Q: What does r2SCAN give for AuPtSr₅ [P2₁/m, #11]?
A: The elastic constant (C11) is 27.0 GPa, the elastic constant (C12) is 16.4 GPa, the elastic constant (C13) is 14.4 GPa, the elastic constant (C22) is 38.1 GPa, the elastic constant (C23) is 20.0 GPa and the elastic constant (C33) is 26.0 GPa.

Task: estimate the HSE06 result for rhombohedral TaBiBa₂O₆ (+2.4% shear strain between [1-100] and [0001]).
Answer: calculated smallest direct gap 3.619 eV, energy relative to the unstrained cell 0.796 meV/atom and shear stress 1.010 GPa
Experimentally, TaBiBa2O6 (R-3) has a band gap of 3.2 eV (film, 40 nm, optical absorption).

Q: What does r²SCAN+rVV10 give for Na3CePa2Te6 [C2/m]?
A: The volume is 32.2 Å³/atom.

Task: estimate the r2SCAN result for a vacancy of Ca next to interstitial F in CaF2 [Fm-3m] (remark: v_Ca–F_i(-3) may not be converged).
Answer: transition level above valence band (-2/-3) 2.21 eV

Task: estimate the r²SCAN+rVV10 result for SnCdTl₂Te₄ [I4̄2m, #121].
Answer: field gradient Vzz (Te) 40.1 ×10²¹ V/m² and field gradient's asymmetry (Te) 0.47

Task: estimate the r²SCAN+U result for NiTiP₂O₈ [P2₁/m, #11].
Answer: formation energy -2.50 eV/atom

Q: What does r²SCAN+U give for Ni₄MgO₈ [R3̄m, #166]?
A: The shear modulus is 74 GPa and the Young's modulus is 183 GPa.

Q: What does r2SCAN give for Mg₃P₂ [Ia3̄, #206] (at 300 K)?
A: The isotopically pure lattice thermal conductivity is 7.1 W/(m K), the isochoric heat capacity is 1.69 MJ/(m³ K), the heat capacity weighted anharmonic linewidth percent of frequency is 1.0 and the cubic forces at classical thermal displacements percent of harmonic is 19.

Task: estimate the r2SCAN result for Al₂Ni₄Sr₃ [C2/m, #12].
Answer: electrons per atom (filled shells, Ni 3d) 9.0, band centre from the Fermi level (filled shells, Ni 3d) -1.61 eV, electrons per atom (filled shells, Al 3p) 2.8 and band centre from the Fermi level (filled shells, Al 3p) -2.50 eV

Q: What does r²SCAN with HSE06 band edges give for the Al_Zn defect in ZnGeAsP [Cc, #9] (in the growth that favours it most)?
A: The formation energy with Fermi level in mid gap is 0.59 eV.

Task: estimate the r²SCAN+rVV10 result for Sn(110) (I4₁/amd) on PaAs(100) (Fm3̄m).
Answer: work of separation 1.38 J/m², shortest distance across 3.15 Å and contact potential 1.30 eV

Task: estimate the r²SCAN+rVV10 result for C₁₂H₂₀F₂GeN₂O₂ [C2/c, #15].
Answer: energy above hull 137 meV/atom, cohesive energy 4.52 eV/atom and density 1.74 g/cm³

Q: What does r2SCAN give for OsUCd₂O₈ [Cmmm, #65]?
A: The field gradient Vzz (Cd) is -6.96 ×10²¹ V/m² and the field gradient's asymmetry (Cd) is 0.51.

Task: estimate the r2SCAN result for LaPdAl [Pbcm].
Answer: interband ε2 (0.5 eV) 81, interband ε2 (0.75 eV) 58, interband ε2 (1 eV) 42, interband ε2 (1.25 eV) 31, interband ε2 (1.5 eV) 24 and interband ε2 (2 eV) 17

Q: What does DD-r²SCANH give for C₂₀H₁₆Br₂ [P1̄, #2] (at 3 GPa)?
A: The calculated smallest direct gap is 5.233 eV.

Task: estimate the r²SCAN+rVV10 result for ThBa₃Se₇ [Imm2, #44].
Answer: rms displacement at 298 K (Ba, a) 0.113 Å, rms displacement at 298 K (Ba, b) 0.104 Å, rms displacement at 298 K (Ba, c) 0.113 Å, rms displacement at 298 K (Th, a) 0.083 Å, rms displacement at 298 K (Th, b) 0.086 Å and rms displacement at 298 K (Th, c) 0.086 Å